Calculated properties

Crystal & Symmetry & Case & Method & Remark & Result & experiment \\
\hline
monoclinic K$_{2}$Cd$_{2}$O$_{3}$ & P2$_{1}$/c & p-type carriers & HSE06 with spin–orbit coupling & - & thermopower S with 1e+18 carriers/cm³ at room temperature 553 μV/K; thermopower S with 1e+19 carriers/cm³ at room temperature 359 μV/K; thermopower S with 1e+20 carriers/cm³ at room temperature 197 μV/K; thermopower S with 1e+21 carriers/cm³ at room temperature 88 μV/K & - \\
Ba3Ir2Sn4 & C2/m & - & r2SCAN meta-GGA & - & incompressibility 44 GPa & - \\
orthorhombic Ba$_{2}$In$_{2}$O$_{5}$ & Ima2 & - & r2SCAN meta-GGA & signs depend on the cell's orientation & piezoelectric constant e$_{15}$ -0.34 C/m2; piezoelectric constant e$_{24}$ -0.08 C/m2; piezoelectric constant e$_{31}$ -0.55 C/m2; piezoelectric constant e$_{32}$ -0.16 C/m2; piezoelectric constant e$_{33}$ 0.39 C/m2 & - \\
trirutile CuTa$_{2}$O$_{6}$ & - & Cu 2p core level, reference: copper, in space group 225 & r2SCAN meta-GGA & Divalent Cu's line probably comes out about 1.5 eV too low, so even the shift's sign may be wrong & initial-state contribution to the binding energy shift -0.34 eV & - \\
Li5Au6Sn & Immm & - & r2SCAN meta-GGA & - & V$_{zz}$(Sn) 2.24 ×10²¹ V/m²; η$_{Q}$(Sn) 0.18 & - \\
rhombohedral Mg$_{2}$In$_{2}$Ga$_{15}$ & R$\bar{3}$m & - & r2SCAN meta-GGA & - & σ$_{abs}$/V for a small spherical nanoparticle in water at λ = 400–700 nm 5.1 μm²/μm³; σ$_{abs}$/V for a small spherical nanoparticle in water at λ = 700–1350 nm 1.5 μm²/μm³ & - \\
orthorhombic Nd$_{5}$AsSe$_{4}$ & Immm & - & r2SCAN meta-GGA & - & density 6.89 g/cm³; formation energy ΔE$_{cp}$ relative to the most competing phases 8 meV/atom; DOS at the Fermi level 0.46 per eV per atom & - \\
cubic BaPtGa & P2$_{1}$3 & - & r2SCAN meta-GGA & - & cell volume per atom 27.1 Å³ per atom & - \\
trigonal Hf$_{3}$PtSe$_{7}$Te & P3m1 & - & DFT-LDA & doubtful: it includes the strain energy of another functional's geometry & E$_{form}$ -1.06 eV/atom & - \\
rhombohedral YAgSeTe & R$\bar{3}$m & - & r2SCAN meta-GGA & doubtful: it includes the strain energy of another functional's geometry & E$_{form}$ -1.24 eV/atom & - \\
monoclinic Pt$_{2}$Ag$_{5}$Au$_{4}$ & P2/m & - & r2SCAN meta-GGA & - & plasma energy 5.71 eV; rms electron group velocity at E$_{F}$ 8.38 ×10⁵ m/s; figure of merit ρ$_{0λ}$ 13.1 ×10⁻¹⁶ Ω m²; lowest plasma frequency ω$_{p}$ 4.00 eV; Drude plasma energy (maximum over directions) 7.64 eV; product of resistivity and electron mean free path along the most favourable axis 7.29 ×10⁻¹⁶ Ω m² & - \\
hexagonal VB$_{2}$ & - & - & DFT (PBEsol) & - & incompressibility 301 GPa & bulk modulus = 322 GPa \\
amorphous Si36N28C20H16 at 2.019 g/cm³ & - & - & r²SCAN+rVV10 & a learned potential made the glass; this method failed its lab check; its conductivities tend to be low & κ$_{AF}$(600 K) 0.949 W m-1 K-1 & - \\
tetragonal SrPd$_{2}$Ag$_{4}$ & I4/mmm & - & r2SCAN meta-GGA & - & L* value 80; a* 2; CIELAB b* 8; C*$_{ab}$ 8 & - \\
tetragonal LaY$_{2}$AlC & P4/mmm & - & r2SCAN meta-GGA & - & number of 5d electrons per lanthanum atom in filled states 2.1; mean energy of the filled lanthanum 5d states measured from the Fermi level -1.68 eV; number of 4f electrons per lanthanum atom in filled states 0.2; mean energy of the filled lanthanum 4f states measured from the Fermi level -1.25 eV; number of 4d electrons per yttrium atom in filled states 1.8; number of 3p electrons per aluminum atom in filled states 2.6 & - \\
monoclinic TeCl$_{4}$ & C2/c & - & HSE06, corrected for spin-orbit coupling & it relaxed far from the starting structure & theoretical band gap 3.88 eV & - \\